First-principles data

- F$_{12}$H$_7$Ir (C2/m): r²SCAN+rVV10 shifted to the HSE06 gap calculated onset above band gap 1.07 eV, onset of direct absorption at 10 per μm 5.14 eV, direct absorption at 589 nm 0.14 per μm, efficiency of an ideal solar cell 0.5 μm thick by direct absorption 1.4 %
- Cl$_3$GeNa (R3c): HSE06+BSE binding energy of the lowest direct exciton 1.094 eV, energy of the lowest bright exciton 3.714 eV, refractive index at 589 nm with excitons 1.943
- Ti2NbMn2 (Cmcm): r2SCAN nearest neighbours (Ti–Mn) 2.48 Å, nearest neighbours (Nb–Mn) 2.53 Å
- CdPb$_4$STe$_4$ (R$\bar{3}$m), -1.6% (0001) biaxial strain: DD-r²SCANH calculated smallest direct gap 1.212 eV
- Cu$_3$Ti (Pm$\bar{3}$m): optB88-vdW density of states within about 0.2 eV of the Fermi level 1.457 states/eV per atom, mean Fermi velocity 2.335 10⁵ m/s, spin polarisation near the Fermi level 32.83 %, shear modulus (Hill average) 24.55 GPa, Young's modulus (Hill average) 69.11 GPa, elastic constant C11 134.8 GPa
- Ba2MgSbAs (Cmc21), electrons: HSE06 with spin–orbit coupling Seebeck coefficient at 300 K (doping 1e+18 per cm³) -392 μV/K, Seebeck coefficient at 300 K (doping 1e+19 per cm³) -202 μV/K, Seebeck coefficient at 300 K (doping 1e+20 per cm³) -63 μV/K, Seebeck coefficient at 300 K (doping 1e+21 per cm³) -31 μV/K
- wurtzite magnesium telluride (P6$_3$mc): r²SCAN+rVV10 formation energy -1.03 eV per atom; vs experiment: formation enthalpy = -209.3 kJ/mol, or -1.085 eV/atom (wurtzite, 298 K)
- Cs2CdSn3Se8 (P212121): BEEF-vdW lattice constant a 8.201 Å, lattice constant b 13.654 Å, lattice constant c 19.083 Å; vs experiment: a = 7.934, b = 12.734, c = 18.539 Å (293 K, diffraction, on the paper's own axes)
- Br$_2$I$_2$In$_2$Pb (C2/m): PET-MAD-S 1.6 (machine-learned potential) formation energy -0.87 eV per atom
- AuGe$_{13}$PSi$_{17}$ (Pm): HSE06 calculated band gap with spin-orbit coupling 0.00 eV
- GeO$_6$SrW (P312), for T = 600 K: r2SCAN cubic forces at classical thermal displacements percent of harmonic 20, four phonon percent of heat carrying phonons scattering 12, tunnelling percent of conductivity 22
- α-PbO2-type GeO2, terbium on the germanium site: HSE06 (remark: further charges may be stable; 4f levels left out) transition level above valence band (0/-1) 0.93 eV, transition level below conduction band (0/-1) 3.05 eV